Calculated properties

Q: What does r2SCAN meta-GGA give for Cu<sub>2</sub>AuZn<sub>8</sub> (Imm2)?
A: The ΔE<sub>hull</sub> is 53 meV per atom, the cohesion energy is 2.17 eV atom⁻¹, the DOS at the Fermi level is 0.22 per eV per atom, the bare electronic specific heat coefficient γ is 5.8 mJ/(mol K²), the theoretical density is 9.06 g cm⁻³ and the ΔH<sub>f</sub> (incl. SOC) is -0.082 eV atom⁻¹.

Q: What does r2SCAN meta-GGA give for CaLa3In4 (P4/mmm)?
A: The ΔE<sub>hull</sub> is 21 meV per atom, the cohesion energy is 3.55 eV atom⁻¹, the DOS at the Fermi level is 0.66 per eV per atom, the bare electronic specific heat coefficient γ is 12.48 mJ/(mol K²) and the theoretical density is 6.29 g cm⁻³.

Task: estimate the r2SCAN meta-GGA result for GdIrSi<sub>3</sub> (I4mm).
Answer: ΔE<sub>hull</sub> 0.0 meV per atom, cohesion energy 5.86 eV atom⁻¹, DOS at the Fermi level 0.27 per eV per atom, bare electronic specific heat coefficient γ 3.15 mJ/(mol K²), theoretical density 8.38 g cm⁻³ and ΔH<sub>f</sub> (incl. SOC) -0.825 eV atom⁻¹

Q: What does PET-MAD, harmonic, at constant volume, on a structure that the potential relaxed and DFT didn't give for Si<sub>2</sub>Se<sub>3</sub> (C2/m)?
A: The harmonic heat capacity at 298 K by a learned potential is 109.5 J/(mol K).

Q: What does r2SCAN meta-GGA give for Sr<sub>2</sub>MgPt<sub>4</sub>Ge<sub>3</sub> (P-4m2)?
A: The ΔE<sub>hull</sub> is 39 meV per atom, the cohesion energy is 4.84 eV atom⁻¹, the DOS at the Fermi level is 0.53 per eV per atom, the bare electronic specific heat coefficient γ is 12.6 mJ/(mol K²), the theoretical density is 9.97 g cm⁻³ and the ΔH<sub>f</sub> (incl. SOC) is -0.846 eV atom⁻¹.

Task: estimate the r2SCAN meta-GGA result for MgPtAl5 (P4/mmm).
Answer: ΔE<sub>hull</sub> 68 meV per atom, cohesion energy 4.00 eV atom⁻¹, DOS at the Fermi level 0.30 per eV per atom, bare electronic specific heat coefficient γ 4.97 mJ/(mol K²), theoretical density 4.87 g cm⁻³ and ΔH<sub>f</sub> (incl. SOC) -0.376 eV atom⁻¹

Task: estimate the PBEsol+DMFT result for VPd (Pmma) ([100] axis strained uniaxially by +1.5%).
Answer: electronic specific heat coefficient 9.352 mJ/(mol K²)

Task: estimate the PET-OMAD-S (machine-learned potential) result for zinc blende GaN (F-43m) (at a pressure of 12 GPa).
Answer: average linear thermal expansion coefficient at 300 K 2.735 ppm/°C, overall Grueneisen parameter (T = 300 K) 0.724, heat capacity C<sub>p</sub> at 300 K 34.30 J/(mol K) and entropy S at T = 298.15 K 32.02 J/(mol K)
As measured, GaN (P63mc) at ambient pressure has a heat capacity of 36 J/(mol K) and a standard entropy of 36.4 J/(mol K) (at 298 K, by low-temperature heat-capacity calorimetry). As measured, GaN (hexagonal, P63mc) at ambient pressure has a linear thermal expansion coefficient of 5.59 10⁻⁶/K (used for in-plane mismatch).